{"formula": "Mg3Sb2", "sg": "P-3m1", "case": "+1% uniaxial strain along [0001]", "xc": "r2SCAN meta-GGA", "cell volume per atom [Å³ per atom]": 26.3, "measured": "unstrained Mg3Sb2 (P-3m1): volume = 26.18 Å³/atom (diffraction)"}
{"formula": "CsMn(NO2)3", "sg": "R3", "xc": "r2SCAN+U shifted to the HSE06 gap", "RI (long-wavelength limit)": 1.72, "optical permittivity ε_opt": 2.96, "real refractive index (589 nm)": 1.75, "long-wavelength Δn": 0.039, "589 nm birefringence": 0.041, "constringence": 30}
{"formula": "CaGaN", "sg": "P4/nmm", "xc": "HSE06 with spin–orbit coupling", "intrinsic σ/τ along the a axis at 300 K [×10¹⁸ per Ω m s]": 590, "intrinsic σ/τ along the a axis at 600 K [×10¹⁸ per Ω m s]": 590, "intrinsic σ/τ along the a axis at 900 K [×10¹⁸ per Ω m s]": 590, "conductivity-to-relaxation-time ratio (undoped, c direction, 300 K) [×10¹⁸ per Ω m s]": 67, "conductivity-to-relaxation-time ratio (undoped, c direction, 600 K) [×10¹⁸ per Ω m s]": 67, "conductivity-to-relaxation-time ratio (undoped, c direction, 900 K) [×10¹⁸ per Ω m s]": 66}
{"formula": "Au3Sn6BiSb2", "sg": "C2/m", "case": "+0.75% uniaxial strain along [001]", "xc": "PET-OMat-S (machine-learned potential)", "remark": "without LO-TO splitting", "ω_max(Γ) [cm-1]": 119}
{"formula": "C12H13N5O5", "sg": "P2_1", "xc": "r2SCAN+rVV10", "formation enthalpy [eV/atom]": -0.38}
{"formula": "CaGeO4", "sg": "P2_12_12_1", "xc": "r2SCAN meta-GGA", "formation enthalpy [eV/atom]": -2.03}
{"formula": "(023)-oriented Pd5Ge surface", "sg": "C2/m", "case": "outermost layer PdGe, subsurface 8 Pd", "xc": "r2SCAN meta-GGA", "surface energy σ [J m⁻²]": 1.42}
{"formula": "RhIrSn4", "sg": "P4/mmm", "xc": "r2SCAN meta-GGA", "elastic modulus c11 [GPa]": 167, "elastic modulus c12 [GPa]": 103, "elastic modulus c13 [GPa]": 95.4, "elastic modulus c33 [GPa]": 173, "elastic modulus c44 [GPa]": 33.4, "elastic modulus c66 [GPa]": 40.1}
{"formula": "Zr2Pd9Cu", "sg": "P4/mmm", "xc": "r2SCAN meta-GGA", "compression modulus [GPa]": 177}
{"formula": "Ba4Ti3O10", "sg": "I4/mmm", "xc": "r2SCAN meta-GGA", "conduction-band effective mass [m0]": 0.73}
{"formula": "Y12Ni6Au", "sg": "Im-3", "xc": "r2SCAN meta-GGA", "Bader partial charge averaged over Y sites [e]": 1.25, "Bader partial charge averaged over Ni sites [e]": -1.82, "Bader partial charge averaged over Au sites [e]": -2.69}
{"formula": "KNbO3", "sg": "Pm-3m", "case": "+3% uniaxial deformation along [001]", "xc": "vdW-DF-C09", "total energy per atom referenced to zero strain [meV per atom]": 12.84, "σ (uniaxial, tension positive) [GPa]": 10.43}
{"formula": "TaSiAs", "sg": "P4/nmm", "xc": "HSE06 hybrid DFT", "calculated VBM–CBM gap [eV]": 0.00}
{"formula": "(10-14)-oriented rhombohedral LaFeO3 surface", "sg": "R-3c", "case": "outermost layer O, subsurface LaFeO, from the bulk band edges", "xc": "r2SCAN+U", "E_vac − E_CBM [eV]": 3.16}
{"formula": "double perovskite Sr2MgWO6", "sg": "I4/m", "case": "Mg-on-W antisite defect (Mg_W)", "xc": "r2SCAN with HSE06 band edges", "remark": "further charges may be stable", "no-phonon line energy for electron trapping by the defect in charge state -3 [eV]": 2.20, "reorganisation energy λ for electron capture by a centre of charge -3 [eV]": 1.02, "average phonon energy ⟨ħω⟩ for electron trapping at a defect of charge -3 [meV]": 54, "lower limit of the Huang-Rhys parameter for electron capture at q = -3": 18.8, "classical energy barrier to non-radiative electron capture by the defect in charge state -3 [eV]": 0.34, "peak photon energy emitted if electron capture by the -3 charge state is radiative [eV]": 1.18}
{"formula": "Co2HfTe3", "sg": "P2_1/m", "xc": "r2SCAN+rVV10", "magnetic moment [Bohr magnetons per atom]": 0.00}
{"formula": "Zr2Ru6B", "sg": "Fm-3m", "xc": "r2SCAN meta-GGA", "rigidity modulus [GPa]": 105, "Young's modulus of elasticity [GPa]": 277, "Poisson's ratio (μ)": 0.32, "calculated density [g/cm3]": 10.3, "K [GPa]": 250, "universal elastic anisotropy index": 0.25}
{"formula": "CePa9O20", "sg": "P-1", "xc": "r2SCAN meta-GGA", "spin polarisation of the current [%]": 97}
{"formula": "KAcCuO3", "sg": "C2/m", "xc": "r2SCAN+U", "magnetic moment [Bohr magnetons per atom]": 0.00}
{"formula": "NiAuBi2", "sg": "P-3m1", "xc": "r2SCAN meta-GGA", "⟨V_Bader⟩(Ni) [Å3]": 14.0, "⟨V_Bader⟩(Au) [Å3]": 24.1, "⟨V_Bader⟩(Bi) [Å3]": 25.9}
{"formula": "Sn2CGe", "sg": "P3m1", "xc": "DFT-LDA", "DOS within ~0.4 eV of EF [states/eV per atom]": 0.174}
{"formula": "Hf6C5O", "sg": "C2/m", "xc": "r2SCAN meta-GGA", "Vzz(O) [×10²¹ V/m²]": -0.06, "EFG asymmetry parameter η at the O site": 0.40, "abs(CQ) for O [MHz]": 0.036, "O NQR frequency ν_NQR (highest line) [MHz]": 0.011}
{"formula": "Mn3CoNi2", "sg": "P-3m1", "xc": "r2SCAN meta-GGA", "compression modulus [GPa]": 176}
{"formula": "Rb2CrCl4F2", "sg": "Fmmm", "xc": "r2SCAN+U+rVV10", "conduction-band effective mass [m0]": 12.00}